Li2Al2Si3GeO12 in P1 / GGA-PBE / enthalpy of formation: -2.6 eV per atom
Ba2LaFe3O9 in P-3m1 / r²SCAN / atomic volume: 12 Å³ per atom
RhPdAs in P-62m / r²SCAN / atomic volume: 15 Å³ per atom
LiMn6Ga2Ge4 in P6/mmm / GGA-PBE / enthalpy of formation: -0.1 eV per atom
MnSb(11-20) surface in P63/mmc, 8.0 Å thick layer / GGA-PBEsol / electronic DOS in a window of about ±0.2 eV centered on the Fermi energy: 0.681 states/eV per atom / spin polarisation near the Fermi level: -3.90 % / maximum spin magnetic moment on a single atom: 3.398 Bohr magnetons
CaPr2S4 in I-42d / r²SCAN / mass density: 4.66 g/cm³ / signed distance to the hull of all other phases (positive above): 14 meV per atom
AsSbSTe2, sheet / PBE+SOC / calculated E_gap: 0.5 eV
SnSi4CGe4 in Cm / PET-MAD-S 1.6 (machine-learned potential) / lowest zone-center optical phonon frequency (negative if imaginary): 74.58 cm^-1
Cs2HgO2 in I4/mmm / r²SCAN / mass density: 5.83 g/cm³ / signed distance to the hull of all other phases (positive above): -238 meV per atom / crystal binding energy relative to isolated atoms: 2.66 eV per atom
zinc-blende CuCl in F-43m / r²SCAN / me*: 0.27 mₑ; vs observed: electron mass = 0.43 m_e
LiLuO2 in R-3m / HSE / calculated min. direct gap: 6.46 eV
CsVCl3 in P63/mmc / r²SCAN / atomic volume: 28 Å³ per atom; vs observed: volume = 27.28 Å³/atom (diffraction)
Ba3SiO in Pnma, temperature: 300 / Boltzmann equation in r2SCAN+rVV10 / average lattice thermal conductivity at room temperature from the Boltzmann transport equation with r2SCAN: 1.47 W m-1 K-1 / lattice thermal conductivity along the least conductive direction at room temperature (BTE, r2SCAN): 1.42 W m-1 K-1 / r2SCAN Boltzmann-transport lattice thermal conductivity anisotropy (highest/lowest direction) at room temperature: 1.07; vs observed: thermal conductivity = 1 W/(m K) (polycrystal, 87% dense, 300 K, less the electrons' part, laser flash)
Cs3MnCl6 in P21/c / GGA-PBE / magnetization M: 0.0 μ_B/atom
CuCr5S8 in I-4m2 / r2SCAN linear response, Monte Carlo / TC (linear response): 516 K
BaNdO(BO3) in Amm2 / r2SCAN, for one domain at 0 K / absolute c-axis piezoelectric strain coefficient d33: 11.8 pC/N
AcTeBr in P4/nmm / r2SCAN+rVV10 / mean linear thermal expansion coefficient at room temperature within the full quasi-harmonic approximation (r2SCAN): 15.1 10⁻⁶/K / percentage of the positive CTE contribution offset by negative-Grüneisen modes at room temperature (r2SCAN): 0.0 % / adiabatic compression heating coefficient at room temperature calculated with r²SCAN including dispersion: 10.1 K/GPa
wurtzite MgSe in P63mc / HSE / calculated E_gap: 3.7 eV; vs observed: MgSe (zincblende, F-43m): band gap = 4.0 eV
cubic perovskite BaSiO3 / HSE / calculated min. direct gap: 3.33 eV / mass density: 6.59 g/cm³ / signed distance to the hull of all other phases (positive above): 554 meV per atom; vs observed: BaSiO3 (monoclinic): density = 4.4 g/cm³
Ba2NH in R-3m / r2SCAN+rVV10 / mass density: 5.23 g/cm³ / signed distance to the hull of all other phases (positive above): 10 meV per atom / crystal binding energy relative to isolated atoms: 3.62 eV per atom
C15 ZrV2 in Fd-3m / PET-OMat-S (machine-learned potential) / lowest zone-center optical phonon frequency (negative if imaginary): 101.4 cm^-1
K2SeBr6 in Fm-3m / r²SCAN / magnetization M: 0.0 μ_B/atom
TlPaS3 in Pm-3m / r2SCAN+rVV10 / mass density: 6.22 g/cm³ / signed distance to the hull of all other phases (positive above): 25 meV per atom / crystal binding energy relative to isolated atoms: 5.05 eV per atom
Ba3OTe in Pnma / r2SCAN+rVV10 / mass density: 5.53 g/cm³ / signed distance to the hull of all other phases (positive above): 185 meV per atom / crystal binding energy relative to isolated atoms: 4.24 eV per atom